Calculated properties

Within DFT (r2SCAN), YIr2Si2 (space group I4/mmm) is found to have an energy above hull of 0.0 meV/atom, a cohesive energy of 6.72 eV/atom, a states at Fermi level of 0.35 per eV per atom, an unenhanced Sommerfeld coefficient of 4.15 mJ/(mol K²), a density of 10.73 g/cm³ and a formation energy with spin-orbit coupling of -1.156 eV/atom. Measurements on YIr2Si2 (P4/nmm) find a Sommerfeld coefficient of 8 mJ/(mol K²) (from the heat capacity, on a polycrystal).

Within DFT (r2SCAN), HfAuZn2 (space group Cmcm) is found to have an energy above hull of 21 meV/atom, a cohesive energy of 3.53 eV/atom, a states at Fermi level of 0.39 per eV per atom, an unenhanced Sommerfeld coefficient of 3.64 mJ/(mol K²), a density of 12.6 g/cm³ and a formation energy with spin-orbit coupling of -0.372 eV/atom.

Within DFT (r2SCAN), tetragonal Ti3ReRh2 (space group P4/mmm) is found to have an energy above hull of 6 meV/atom, a cohesive energy of 6.18 eV/atom, a states at Fermi level of 0.58 per eV per atom, an unenhanced Sommerfeld coefficient of 8.22 mJ/(mol K²), a density of 10.01 g/cm³ and a formation energy with spin-orbit coupling of -0.755 eV/atom.

Within DFT (r2SCAN), orthorhombic Fe2IrPt5 (space group Pbam) is found to have an energy above hull of 13 meV/atom, a cohesive energy of 5.86 eV/atom, a states at Fermi level of 0.64 per eV per atom, an unenhanced Sommerfeld coefficient of 12.08 mJ/(mol K²), a density of 18.32 g/cm³ and a formation energy with spin-orbit coupling of -0.238 eV/atom.

Within DFT (r2SCAN), monoclinic BiSc6Se3 (space group P21/m) is found to have an energy above hull of 100 meV/atom, a cohesive energy of 4.60 eV/atom, a states at Fermi level of 0.64 per eV per atom, an unenhanced Sommerfeld coefficient of 15.2 mJ/(mol K²), a density of 5.23 g/cm³ and a formation energy with spin-orbit coupling of -1.190 eV/atom.

monoclinic FeAuSb4 (space group P21/c) was studied in DFT (r2SCAN), where its energy above hull equals 54 meV/atom, its cohesive energy equals 3.02 eV/atom, its states at Fermi level equals 0.40 per eV per atom, its unenhanced Sommerfeld coefficient equals 5.70 mJ/(mol K²), its density equals 8.85 g/cm³ and its formation energy with spin-orbit coupling equals 0.017 eV/atom.

orthorhombic Ta3MoSe2S6 (space group Imm2) was studied in r²SCAN+rVV10, where its energy above hull equals 0.0 meV/atom, its cohesive energy equals 5.67 eV/atom, its states at Fermi level equals 0.29 per eV per atom, its unenhanced Sommerfeld coefficient equals 8.2 mJ/(mol K²), its density equals 6.93 g/cm³ and its formation energy with spin-orbit coupling equals -1.092 eV/atom.

BaSr2Ga (space group Cmcm) was studied in DFT (r2SCAN), where its energy above hull equals 29 meV/atom, its cohesive energy equals 2.35 eV/atom, its states at Fermi level equals 0.27 per eV per atom, its unenhanced Sommerfeld coefficient equals 2.52 mJ/(mol K²) and its density equals 3.65 g/cm³.

rhombohedral Pu2ON (space group R-3m) was studied in DFT (r2SCAN), where its energy above hull equals 0.0 meV/atom, its cohesive energy equals 5.80 eV/atom, its states at Fermi level equals 0.60 per eV per atom, its unenhanced Sommerfeld coefficient equals 5.72 mJ/(mol K²), its density equals 14.11 g/cm³ and its formation energy with spin-orbit coupling equals -2.263 eV/atom.

Within r²SCAN+rVV10, cubic NaAg3VSe4 (space group P-43m) is found to have an energy above hull of 85 meV/atom, a cohesive energy of 3.42 eV/atom, a states at Fermi level of 0.39 per eV per atom, an unenhanced Sommerfeld coefficient of 8.19 mJ/(mol K²) and a density of 5.01 g/cm³.

monoclinic K2CuRh3F12 (space group C2/m) was studied in DFT (r2SCAN), where its energy above hull equals 60 meV/atom, its cohesive energy equals 3.84 eV/atom, its states at Fermi level equals 0.30 per eV per atom, its unenhanced Sommerfeld coefficient equals 12.6 mJ/(mol K²) and its density equals 3.97 g/cm³.

Within DFT (r2SCAN), tetragonal ordered ScGa4.5Al0.5 (space group P4/mmm) is found to have an energy above hull of 74 meV/atom, a cohesive energy of 3.37 eV/atom, a states at Fermi level of 0.44 per eV per atom, an unenhanced Sommerfeld coefficient of 6.18 mJ/(mol K²) and a density of 6.04 g/cm³.

hexagonal PrAuPb (space group P63/mmc) was studied in DFT (r2SCAN) (remark: 4f levels left out), where its energy above hull equals 133 meV/atom, its states at Fermi level equals 0.30 per eV per atom, its unenhanced Sommerfeld coefficient equals 2.13 mJ/(mol K²), its density equals 11.23 g/cm³ and its formation energy with spin-orbit coupling equals -0.706 eV/atom.

Within DFT (r2SCAN), orthorhombic Sc4GaBiN (space group Cmcm) is found to have an energy above hull of 93 meV/atom, a cohesive energy of 4.79 eV/atom, a states at Fermi level of 0.55 per eV per atom, an unenhanced Sommerfeld coefficient of 9.10 mJ/(mol K²), a density of 5.63 g/cm³ and a formation energy with spin-orbit coupling of -1.057 eV/atom.

tetragonal LaCuAsO (space group P4/nmm) was studied in DFT (r2SCAN), where its energy above hull equals 0.0 meV/atom, its cohesive energy equals 5.32 eV/atom, its states at Fermi level equals 0.38 per eV per atom, its unenhanced Sommerfeld coefficient equals 3.56 mJ/(mol K²) and its density equals 6.77 g/cm³.

Within DFT (r2SCAN), hexagonal Hf6AuSb2 (space group P-62m) is found to have an energy above hull of 0.0 meV/atom, a cohesive energy of 5.70 eV/atom, a states at Fermi level of 0.55 per eV per atom, an unenhanced Sommerfeld coefficient of 11.61 mJ/(mol K²), a density of 13.02 g/cm³ and a formation energy with spin-orbit coupling of -0.535 eV/atom.

Within DFT (r2SCAN), tetragonal NbMn3Pt12 (space group P4/mmm) is found to have an energy above hull of 4 meV/atom, a cohesive energy of 5.85 eV/atom, a states at Fermi level of 0.64 per eV per atom, an unenhanced Sommerfeld coefficient of 24.0 mJ/(mol K²), a density of 17.8 g/cm³ and a formation energy with spin-orbit coupling of -0.557 eV/atom.

Within DFT (r2SCAN), CaMgAu4 (space group C2/m) is found to have an energy above hull of 63 meV/atom, a cohesive energy of 3.48 eV/atom, a states at Fermi level of 0.32 per eV per atom, an unenhanced Sommerfeld coefficient of 4.50 mJ/(mol K²), a density of 11.97 g/cm³ and a formation energy with spin-orbit coupling of -0.558 eV/atom.

cubic PdP3 (space group Im-3) was studied in DFT (r2SCAN), where its energy above hull equals 81 meV/atom, its cohesive energy equals 3.86 eV/atom, its states at Fermi level equals 0.48 per eV per atom, its unenhanced Sommerfeld coefficient equals 4.48 mJ/(mol K²) and its density equals 4.84 g/cm³. Measurements on it find a density of 5.787 g/cm³ (x-ray).

tetragonal Sr2MnIrO6 (space group I4/m) was studied in r²SCAN+U, where its energy above hull equals 19 meV/atom, its states at Fermi level equals 0.42 per eV per atom, its unenhanced Sommerfeld coefficient equals 9.8 mJ/(mol K²), its density equals 7.08 g/cm³ and its formation energy with spin-orbit coupling equals -2.237 eV/atom.

orthorhombic Zr2Ni3 (space group Cmce) was studied in DFT (r2SCAN), where its energy above hull equals 78 meV/atom, its cohesive energy equals 5.44 eV/atom, its states at Fermi level equals 1.02 per eV per atom, its unenhanced Sommerfeld coefficient equals 12.05 mJ/(mol K²) and its density equals 7.84 g/cm³. Measurements on Zr2Ni3 (amorphous) find a density of 7.81 g/cm³.

Within DFT (r2SCAN), tetragonal LaNiRuGa2 (space group I-4m2) is found to have an energy above hull of 2 meV/atom, a cohesive energy of 4.66 eV/atom, a states at Fermi level of 0.40 per eV per atom, an unenhanced Sommerfeld coefficient of 4.70 mJ/(mol K²) and a density of 8.00 g/cm³.

orthorhombic Sc2VRu3 (space group Cmmm) was studied in DFT (r2SCAN), where its energy above hull equals 0.0 meV/atom, its cohesive energy equals 5.82 eV/atom, its states at Fermi level equals 0.31 per eV per atom, its unenhanced Sommerfeld coefficient equals 4.32 mJ/(mol K²) and its density equals 8.06 g/cm³.

Within DFT (r2SCAN), tetragonal La2Pd4Ge3As (space group P4mm) is found to have an energy above hull of 41 meV/atom, a cohesive energy of 4.80 eV/atom, a states at Fermi level of 0.44 per eV per atom, an unenhanced Sommerfeld coefficient of 10.4 mJ/(mol K²) and a density of 8.49 g/cm³.